Calculated properties

With HSE06@PBE, we obtain for InAl2As2Sb (Imm2) a calculated smallest direct gap of 1.207 eV.
With r2SCAN, we obtain for B1 ZrC (ε_biax = +1.5% in the (001) plane) a volume of 13.4 Å³/atom. Measurements on unstrained ZrC (Fm-3m) find a volume of 12.98 Å³/atom (298 K, diffraction).
With PET-OMAD-S (machine-learned potential), we obtain for KSnP (P63/mmc) an elastic constant C11 of 45.73 GPa, an elastic constant C12 of 61.50 GPa, an elastic constant C13 of 6.75 GPa, an elastic constant C33 of 27.51 GPa and an elastic constant C44 of 9.82 GPa.
With PBE, we obtain for C (Fd-3m) (at 12 GPa) a calculated smallest direct gap of 5.656 eV. Measurements on C (diamond, Fd-3m) at ambient pressure find a smallest direct gap of 7.35 eV.
With PBE, we obtain for D022 TaAl3 (ε_biax = -2.4% in the (110) plane) a density of states within about 0.2 eV of the Fermi level of 0.144 states/eV per atom.
With r2SCAN+rVV10, we obtain for RbTl2Bi3Te6 (P-3m1, no. 164) a net moment of 0.00 μB/atom.
Calculations on AgCrS2 (C2/m, no. 12) with PBE yield a net moment of 0.00 μB/atom.
With HSE06, we obtain for CuInSnS4 (Imma) a calculated band gap of 1.45 eV. In the lab, CuInSnS4 (alloy, Fd-3m) shows a band gap of 1.52 eV (UV-vis-NIR spectroscopy).
Calculations on RbLa2AgSe4 (R-3m, no. 166) with r2SCAN yield a net moment of 0.00 μB/atom.
Calculations on TaCo2Ag (Fm-3m, no. 225) with PBE yield a volume of 13.7 Å³/atom.
With r2SCAN, we obtain for PbGeS3 (P21/c) a volume of 30.0 Å³/atom.
Calculations on NaZnSb (P4/nmm, no. 129) with LDA yield a density of states within about 0.2 eV of the Fermi level of 0.105 states/eV per atom.
Calculations on RaPt2 (Fd-3m, no. 227) with r2SCAN, for the best-conducting or the mean polarisation yield an energy of the lowest plasmon for the best-conducting or the mean polarisation of 7.75 eV.
With PBEsol+DMFT at 600 K with a fixed double counting, we obtain for VO2(B) (C2/m, no. 12) (double counting: fixed, kelvin: 600) a magnetic ions' share of the states at the poorer edge of the gap by DMFT, taken as 0 if there is no gap or a wide band sets it of 0.0 %.
Calculations on PbCo2(HPO3)3 (R3m, no. 160) with r2SCAN+U yield a density of 4.50 g/cm³ and an energy above competing phases of 11 meV/atom.
With PBEsol, we obtain for Ti2CP (P63/mmc) a lowest optical vibration at Γ of 154 cm⁻¹ and a highest vibration at Γ, without the longitudinal shift of 590 cm⁻¹.